{"compound": "C12H12N2O4S2", "space_group": "C2/c", "method": "r2SCAN+rVV10", "hole mass (along b) [m_e]": 9.4, "hole mass (at 2° from c) [m_e]": 11, "hole mass (at 2° from the normal to the bc plane) [m_e]": 31}
{"compound": "TeSe", "space_group": "P3_221", "method": "r2SCAN meta-GGA", "electronic permittivity by r2SCAN": 15.52}
{"compound": "KAtBr2", "space_group": "R-3m", "method": "r2SCAN+rVV10", "hole mass (in the ab plane) [m_e]": 2.7, "hole mass (along c) [m_e]": 2.4}
{"compound": "shcherbinaite (vanadia)", "system": "S-on-O substitution (S_O), reduced coordinates (0.25, 0.1, 0.49), position 4e", "method": "r2SCAN+rVV10 with HSE06 band edges", "remark": "further charges may be stable", "zero phonon line (hole capture at charge 0) [eV]": 1.72, "relaxation energy (hole capture at charge 0) [eV]": 0.78, "mean phonon energy (hole capture at charge 0) [meV]": 69, "lower bound on the Huang Rhys factor (hole capture at charge 0)": 11.2, "classical barrier to nonradiative capture (hole capture at charge 0) [eV]": 0.29, "emission peak if radiative (hole capture at charge 0) [eV]": 0.94}
{"compound": "Ca9O2F14", "space_group": "P-3", "method": "r2SCAN meta-GGA", "highest polar longitudinal frequency [cm-1]": 569}
{"compound": "GeBiTe3", "space_group": "R-3", "method": "r2SCAN+D3(BJ)-ATM", "lowest optical phonon at the zone centre (negative if imaginary) [cm⁻¹]": 29.95}
{"compound": "HfO2-SiO2-Al2O3 glass (molar ratio 58.2:36:5.8)", "method": "r2SCAN+rVV10", "remark": "a learned potential made the glass", "density [g/cm³]": 6.25}
{"compound": "Ta5W4Mo", "space_group": "P4/mmm", "method": "r2SCAN meta-GGA", "mean interband ε2 from 800 to 2500 nm": 22}
{"compound": "ZrNi6Ga", "space_group": "P4/mmm", "method": "r2SCAN meta-GGA", "quadrupole coupling size (Ga) [MHz]": 2.08, "highest NQR line (Ga) [MHz]": 1.04}
{"compound": "Ba4HfSb4", "space_group": "P-43n", "method": "r2SCAN+rVV10", "density [g/cm³]": 5.42, "energy above competing phases [meV/atom]": 5, "cohesive energy [eV/atom]": 4.15}
{"compound": "Fe8Ge", "space_group": "I4/mmm", "method": "r2SCAN meta-GGA", "states at the Fermi level [per eV per atom]": 0.69}
{"compound": "Hg2Cd2ZnTe5", "space_group": "I-4m2", "method": "HSE06+SOC", "undoped Seebeck coefficient (300 K) [μV/K]": -766, "undoped Seebeck coefficient (600 K) [μV/K]": -396, "undoped Seebeck coefficient (900 K) [μV/K]": -268}
{"compound": "elpasolite Cs2LiUCl6", "method": "r2SCAN+U", "magnetisation [T]": 0.11}
{"compound": "Mg2PN3", "space_group": "Cmc2_1", "system": "O-on-N substitution (O_N), Wyckoff site 8b, x = 0.14, y = 0.2, z = 0.55, growth conditions minimizing the defect formation energy", "method": "r2SCAN with HSE06 band edges", "formation energy with Fermi level at valence band top (charge -1) [eV]": 5.39}
{"compound": "CrNiIr", "space_group": "P2_1/m", "method": "r2SCAN meta-GGA", "formation energy [eV/atom]": -0.10}
{"compound": "ScAu", "space_group": "Pm-3m", "method": "PET-OMATPES (a learned potential that was trained on r2SCAN), at its own relaxed structure and not DFT's", "formation energy [eV/atom]": -0.86, "observed": "formation enthalpy = -152 kJ/mol"}
{"compound": "ThCoSn", "space_group": "P-62m", "method": "r2SCAN meta-GGA", "bulk modulus [GPa]": 117}
{"compound": "NiS3O9", "space_group": "Cc", "method": "r2SCAN+U and HSE06", "elastic constant (C46) [GPa]": -1.3}
{"compound": "Zn2PdO3", "space_group": "P4_2/mmc", "method": "HSE06 hybrid DFT", "calculated least direct gap [eV]": 2.43}
{"compound": "Ti5Mn7", "space_group": "P-3m1", "system": "j: 1.0, double counting: fixed, bands: pbesol, kelvin: 600", "method": "PBEsol+DMFT at 600 K with J = 1 eV and a fixed double counting", "magnetic ions' share of the states at the poorer edge of the gap by DMFT, taken as 0 if there is no gap or a wide band sets it [%]": 0.00}
{"compound": "V4C3As", "space_group": "P63/mmc", "method": "r2SCAN meta-GGA", "resistivity times mean free path along worst axis [×10⁻¹⁶ Ω m²]": 14.0}
{"compound": "LiLa2MoO6", "space_group": "P21/c", "method": "r2SCAN+U", "density [g/cm³]": 6.27, "energy above competing phases [meV/atom]": -1}
{"compound": "RhSn2", "space_group": "I4/mcm", "method": "OFR2", "calculated band gap [eV]": 0.00, "observed": "band gap = 0 eV (C16, a metal, no gap)"}
{"compound": "CdZnS2", "space_group": "P-4m2", "system": "N-on-S substitution (N_S), at the chemical potential limit most favorable to the defect", "method": "r2SCAN with HSE06 band edges", "formation energy with Fermi level in mid gap [eV]": 2.55}
{"compound": "LiAc3Ti2O9", "space_group": "P-3m1", "method": "HSE06 hybrid DFT", "calculated least direct gap [eV]": 4.54, "calculated band gap with spin-orbit coupling [eV]": 4.44, "calculated least direct gap with spin-orbit coupling [eV]": 4.44}
{"compound": "Ga4GeSb2Se", "space_group": "I-42m", "system": "p-type carriers", "method": "HSE06+SOC", "highest power factor over relaxation time (300 K) [×10¹⁰ W/(m K² s)]": 6.2, "highest power factor over relaxation time (600 K) [×10¹⁰ W/(m K² s)]": 23, "highest power factor over relaxation time (900 K) [×10¹⁰ W/(m K² s)]": 45}
{"compound": "TiCoRhIr", "space_group": "Pmmm", "method": "r2SCAN meta-GGA", "reflectance (450 nm) [%]": 67, "reflectance (550 nm) [%]": 63, "reflectance (633 nm) [%]": 59, "reflectance (650 nm) [%]": 59}
{"compound": "Sn4TeS3", "space_group": "Pmn2_1", "method": "r2SCAN+rVV10", "field gradient Vzz (Te) [×10²¹ V/m²]": -5.47, "field gradient's asymmetry (Te)": 0.22}
{"compound": "AgSnSeS", "space_group": "P4mm", "method": "r2SCAN+rVV10", "reflectance (450 nm) [%]": 31, "reflectance (550 nm) [%]": 20, "reflectance (633 nm) [%]": 24, "reflectance (650 nm) [%]": 30}
{"compound": "Ba12MgIn7", "space_group": "R-3", "method": "r2SCAN meta-GGA", "states at the Fermi level per eV per atom of its element (Ba 5d)": 0.38, "states at the Fermi level per eV per atom of its element (In 5s)": 0.014, "states at the Fermi level per eV per atom of its element (In 5p)": 0.30}
{"compound": "CuMg2AlSe4", "space_group": "I-42m", "system": "Sc on Mg's site, in the growth that favours it most", "method": "r2SCAN with HSE06 band edges", "remark": "further charges may be stable", "formation energy with Fermi level in mid gap [eV]": 1.15}
{"compound": "Ba2Ag3InSb4", "space_group": "P-4m2", "method": "r2SCAN+rVV10", "states at Fermi level with spin-orbit coupling [per eV per atom]": 0.22}